At the PBE+D3(BJ) level, a two-dimensional structure of NiPS<sub>3</sub> in C2/m, no. 12 (2 monolayers) (remark: not the ground state) shows a cleavage energy of 0.4 J/m². According to HSE06+D3, PtSeBr in C2/m has a volume of 24 Å³ per atom. According to r2SCAN, LiPtZnAl in F-43m, no. 216 has a net magnetic moment of 0.0 μB per atom. At the r2SCAN level, Mg<sub>2</sub>Pt<sub>3</sub>O<sub>8</sub> in R-3m, no. 166 shows a formation energy of -1.2 eV per atom. According to PBEsol, SrGaSnH in P3m1, no. 156 has a lowest optical phonon at the zone centre (negative if imaginary) of 107.0 cm⁻¹. At the Tersoff (force field) level, zinc blende GaAs (under biaxial strain of -3% in the (001) plane) shows a volume of 22 Å³ per atom. When unstrained GaAs (F-43m) is measured, the volume is 22.59 Å³/atom (diffraction). According to PET-OMAD-S (machine-learned potential), AlPb3 in Pm-3m (remark: doubtful: the cell and its end members may not have kept one structure) has an energy of mixing from Pb and Al in the Fm-3m structure of 166.5 meV/atom. According to PET-OMat-S (machine-learned potential), a sphalerite-type CdSe(110) slab (4.3 Å thick film) has a surface energy of 0.2 J/m². At the r2SCAN level, Li<sub>3</sub>Cr<sub>3</sub>Te<sub>4</sub>I<sub>4</sub> in R3m, no. 160 (remark: the magnetic order is undecided) shows a lead of parallel spins over the best other order of 0.0 meV per magnetic atom. According to r2SCAN+rVV10, BaHfTe3 in P63/mmc has a volume of 34 Å³ per atom. At the MACE-MPA-0 (machine-learned potential) level, TaWGe4 in P4/mmm shows a volume of 16 Å³ per atom. At the PET-OMAD-S (machine-learned potential) level, C16 Al<sub>2</sub>Cu shows a volume of 14 Å³ per atom. Experiment gives it a volume of 14.96 Å³/atom (diffraction).